PET-OMAD-S (machine-learned potential) predicts that Ca4As2HBr (R-3m) has a VRH shear modulus G of 16.13 GPa, a polycrystalline Young's modulus (Hill) of 41.05 GPa, an elastic modulus C11 of 63.65 GPa, an elastic modulus C12 of 26.32 GPa, an elastic modulus C13 of 22.99 GPa and an elastic modulus C33 of 27.73 GPa.

DFT (r2SCAN) gives Sc4Cr2Si3C3 (C2/c) an average volume per atom of 13.9 Å^3/atom.

HSE06+D3 predicts that monoclinic PbBi7O8Cl8 (Pm, No. 6) (spin-unpolarized) has a formation energy per atom of -1.29 eV atom⁻¹.

DFT (r2SCAN) predicts that tetragonal CaRh2B2N (I4/mmm, No. 139) has an optical reflectivity R at 450 nm of 46 %, an optical reflectivity R at 550 nm of 47 %, an optical reflectivity R at 633 nm of 56 % and an optical reflectivity R at 650 nm of 56 %.

DFT (r2SCAN) predicts that In2RhS4 (Imma) has a free-carrier plasma frequency of 2.23 eV, an rms electron group velocity at EF of 3.72 ×10⁵ m/s, a ρ0λ product of 39.4 ×10⁻¹⁶ Ω m², a minimum plasma frequency of 1.95 eV, a max. plasma freq. of 2.46 eV and a resistivity × MFP along the best axis of 31.4 ×10⁻¹⁶ Ω m².

DFT (r2SCAN) gives GeIrO3 (P-1) an average volume per atom of 10.3 Å^3/atom.

r2SCAN+rVV10 predicts that tetragonal K2SeCl4 (I4/mmm, No. 139) has a K 3p orbital occupancy per atom of 6.0, a centroid of the occupied K 3p PDOS (E_VBM = 0) of -12.51 eV, a Se 4p orbital occupancy per atom of 3.7, a Cl 3p orbital occupancy per atom of 5.5 and a centroid of the occupied Cl 3p PDOS (E_VBM = 0) of -2.54 eV.

r2SCAN+U predicts that triclinic Sr3Ga8Ti3O20 (P-1, No. 2) has an O 2p orbital occupancy per atom of 5.0 and a centroid of the occupied O 2p PDOS (E_VBM = 0) of -4.94 eV.

DFT (r2SCAN) gives rhombohedral AlPt2Zn2Ga2 (R-3m, No. 166) an average volume per atom of 15.4 Å^3/atom.

DFT (r2SCAN) predicts that tetragonal Bi3TiNbO9 (I4mm, No. 107) has a density of states effective mass for electrons of 1.0 m_0, an effective density of states for electrons at T = 300 K of 2.7e+19 cm^-3, a spacing of the two lowest CBs of 0.10 eV, a hole mass of 1.3 m_0, a density-of-states mass md* for holes of 3.2 m_0 and a valence-band effective DOS at 300 K of 1.5e+20 cm^-3.

HSE06+BSE predicts that tetragonal HfZrTiO6 (I4mm, No. 107) has an index of refraction at 589 nm (excitons included) of 2.545.

the study of doping limits (r2SCAN, against HSE06's band edges) predicts that hexagonal Ca3Mg6Si5 (P6_3/m, No. 176) has a Fermi-level limit for hole doping, measured upward from the top of the valence band of -0.26 eV and an n-type dopability limit below the conduction-band minimum (CBM) of -0.50 eV.

r2SCAN+U predicts that orthorhombic ScCrO3 (Pnma, No. 62) has a Néel transition temperature of 49 K, a magnetic ordering temperature in the mean-field approximation of 70 K, a Weiss constant θ of -47 K, an energy span of the magnon dispersion of 14 meV, a maximum magnon velocity v_max of 3.9 km s⁻¹ and a magnon velocity (minimum) of 2.8 km s⁻¹. As measured, it has a Néel temperature of 73 K (by magnetic susceptibility and heat capacity).

DFT (r2SCAN) predicts that Sr2ZnO2Br2 (C2/m) (+1% biaxial strain in the (100) plane, other dimensions held) has a ΔE vs. the undeformed cell of 1.248 meV atom⁻¹ and a mean in-plane normal stress in the tension-positive convention of 0.891 GPa.

DFT (r2SCAN) predicts that tetragonal ScZr2InN (P4/mmm, No. 123) has a real part ε1 of the complex permittivity for 633 nm light of 16 and an imaginary part of the dielectric constant at a wavelength of 633 nm of 18.

DFT (r2SCAN) predicts that tetragonal W8Mn (I4/mmm, No. 139) has a computed electronic band gap of 0.00 eV.